Li3As (Fm-3m)
functional: MS0
computed direct gap E<sub>g</sub>,dir: 3.425 eV

1T-HfSe2 (P-3m1), +1.6% uniaxial strain along [1-100]
functional: HSE06+D3
computed direct gap E<sub>g</sub>,dir: 2.120 eV
strain energy: 2.617 meV atom⁻¹
uniaxial tensile stress (negative in compression): 1.817 GPa
experimental value: unstrained HfSe2 (1T, P-3m1): smallest direct gap 2.02 eV (reflectivity)

cadmium(II) bromide, atomically thin sheet, parallel-stacked bilayer, Br on top of Br
functional: HSE06@PBE
computed direct gap E<sub>g</sub>,dir: 4.239 eV

scandium(III) chloride (P2<sub>1</sub>/c), at 8 gigapascals
functional: GW (G0W0 from r2SCAN)
computed direct gap E<sub>g</sub>,dir: 5.106 eV

ScInN2 (I41/amd), -0.75% biaxial strain in the (001) plane
functional: DFT-r2SCAN
computed direct gap E<sub>g</sub>,dir: 2.121 eV

WAlO<sub>4</sub> (C2/m), under biaxial strain of -1.2% in the (001) plane
functional: DFT-HSE06
computed direct gap E<sub>g</sub>,dir: 2.392 eV
strain energy: 4.240 meV atom⁻¹
mean in-plane stress σ<sub>∥</sub> (positive = tensile): -5.473 GPa

Cs<sub>2</sub>LiAlCl<sub>6</sub> (Fm-3m), at 1 gigapascals
functional: rev-vdW-DF2
computed direct gap E<sub>g</sub>,dir: 3.804 eV

C<sub>2</sub>Cl<sub>4</sub>N<sub>3</sub>P (Cmcm)
functional: rVV10
computed direct gap E<sub>g</sub>,dir: 3.491 eV

Ag<sub>2</sub>ZnO<sub>4</sub> (I4<sub>1</sub>/a), keeping the Ag<sub>2</sub>CdO<sub>4</sub> lattice
functional: GW (G0W0 from r2SCAN)
computed direct gap E<sub>g</sub>,dir: 1.858 eV

Mg<sub>3</sub>SSe<sub>2</sub> (Immm), (1 0 0) slab, 7.6 Å thin film
functional: HSEsol
computed direct gap E<sub>g</sub>,dir: 2.362 eV

strontium zirconium selenide (Pnma), +0.5% [001] uniaxial strain
functional: HSE12s
computed direct gap E<sub>g</sub>,dir: 0.861 eV

ordered Ca<sub>2</sub>NCl<sub>0.5</sub>I<sub>0.5</sub> (P-6m2), at 4 gigapascals
functional: TPSSh
computed direct gap E<sub>g</sub>,dir: 3.200 eV

tetrachloromethane (Cmc2<sub>1</sub>)
functional: MS2
computed direct gap E<sub>g</sub>,dir: 5.381 eV

BaInTaO<sub>5</sub>, (110) slab, with a thickness of about 11 Å, orientation given in the ordered crystal's own axes
functional: DFT-HSE06
computed direct gap E<sub>g</sub>,dir: 4.239 eV

tin niobate (C2/c), under biaxial strain of +3% in the (001) plane
functional: PBE0
computed direct gap E<sub>g</sub>,dir: 3.476 eV

ordered CdSe<sub>0.5</sub>Te<sub>0.5</sub> (Pmn2<sub>1</sub>)
functional: MN12-SX
computed direct gap E<sub>g</sub>,dir: 1.208 eV

ordered In<sub>0.4</sub>Al<sub>0.6</sub>N (R3m), at 10 gigapascals
functional: DSH+SOC
computed direct gap E<sub>g</sub>,dir: 2.680 eV

C<sub>26</sub>H<sub>26</sub>Br<sub>2</sub>N<sub>2</sub>O<sub>3</sub> (P-1)
functional: HISS
computed direct gap E<sub>g</sub>,dir: 1.745 eV

ordered GeS<sub>0.25</sub>Se<sub>0.75</sub> (Cmc2<sub>1</sub>), atomically thin sheet, 1-layer slab
functional: DFT-HSE06
computed direct gap E<sub>g</sub>,dir: 1.733 eV
hole effective mass m<sub>h</sub>* harmonically averaged over directions: 0.203 m_0

Sr<sub>2</sub>AsI (R-3m), (11-20) slab, 4.6 Å thin film
functional: EV93
computed direct gap E<sub>g</sub>,dir: 1.212 eV

C2H6N10S2 (P-1), at 1.5 GPa
functional: HSE06+D3(BJ)
computed direct gap E<sub>g</sub>,dir: 3.370 eV

NbS<sub>2</sub>H, atomically thin sheet
functional: HSE06+D3
computed direct gap E<sub>g</sub>,dir: 3.651 eV

Al<sub>6</sub>P<sub>3</sub>AsSb<sub>2</sub> (P3m1), keeping the Ga<sub>6</sub>P<sub>3</sub>AsSb<sub>2</sub> lattice
functional: r2SCAN0
computed direct gap E<sub>g</sub>,dir: 2.266 eV

YPdAs (F-43m)
functional: M06
computed direct gap E<sub>g</sub>,dir: 1.586 eV